DFT results

According to r2SCAN+D3(BJ)-ATM, the point defect V(La)⁰ (site 3 of 4) in La2BiO5 in #5 (32-atom supercell) has a total spin magnetic moment of the cell of 1 Bohr magnetons and a highest spin moment of any atom of 0.515 Bohr magnetons.
According to r2SCAN with HSE06 band edges, Sc on Y's site in YSc3Se6 in P21/m (in the growth that favours it most) has an E_f(q = 0, E_F = E_VBM) of 0.56 eV.
According to r2SCAN+rVV10, LiLaBi2 in #129 has a bandgap calculated with spin–orbit coupling (SOC) of 0.00 eV.
According to r2SCAN, corrected for spin-orbit coupling, NaYbS2 in #166 has a formation enthalpy of -1.93 eV atom⁻¹.
According to r²SCAN, HfFeSi3 in P63/mmc (remark: the magnetic order is undecided) has a magnetic moment of 0.09 μB/atom.
At the r²SCAN level, Sc2CuZn3 in #25 shows an elastic tensor component C11 of 120 GPa, an elastic tensor component C12 of 50.3 GPa, an elastic tensor component C13 of 48.1 GPa, an elastic tensor component C22 of 194 GPa, an elastic tensor component C23 of 62.6 GPa and an elastic tensor component C33 of 198 GPa.
According to r2SCAN+rVV10, Na3LaI6 in #5 has a distance between the nearest lanthanum and iodine atoms of 3.17 Å and a distance between the nearest sodium and iodine atoms of 3.17 Å.
At the r²SCAN level, CuGaSiSe4 in #82 shows a lowest optical phonon frequency at Γ (imaginary shown as negative) of 73.88 cm^-1, a mean electronic dielectric constant ε_∞ of 7.473 and a directionally averaged long-wavelength refractive index of 2.734.
According to r2SCAN+rVV10, melt-quenched amorphous Al0.4Hf0.38La0.22O1.69 (remark: a learned potential made the glass; this method failed its lab check; its conductivities tend to be low) has a harmonic Allen-Feldman heat conductivity at 300 K of 0.801 W/(m·K) and a thermal diffusivity a (T = 300 K) of 0.335 mm²/s.
According to r²SCAN, FePd6Sn in #123 has a magnitude of m_s(Fe) with SOC of 3.62 Bohr magnetons.
In experiments on YAl3 (P63/mmc), the formation enthalpy is -185.6 kJ/mol, or -0.4809 eV/atom (Calvet calorimetry). According to r²SCAN, L12 yttrium trialuminide in #221 has a formation enthalpy of -0.45 eV atom⁻¹.
At the r2SCAN with HSE06 band edges level, the point defect Mg(Na) in Na2PtH6 in #225 (host decomposition products as atomic reservoirs) shows an E_f(q = +1, E_F = E_VBM) of -2.07 eV, an E_f(q = 0, E_F = E_VBM) of 2.41 eV and an E_f(q = -1, E_F = E_VBM) of 7.05 eV.